Calculated properties

formula  symmetry  system  method  result  observed
beta-arsenic telluride  -  temperature: 600, bands: hse06, carriers: electrons, doping: 19  strained cells' levels (r2SCAN, without spin-orbit coupling)  electron deformation potential 3.1 eV  -
ZnTe  P3m1  -  r2SCAN+D3(BJ)  calculated lowest direct bandgap 1.810 eV  ZnTe (F-43m): band gap 2.26 eV